DFT results

When EuO (space group Fm-3m) is calculated with PBE+D3, the C33 is 222 GPa, the C44 is 55.9 GPa and the C66 is 55.9 GPa. Measurements on it find a C44 of 54 GPa (ultrasonic velocity).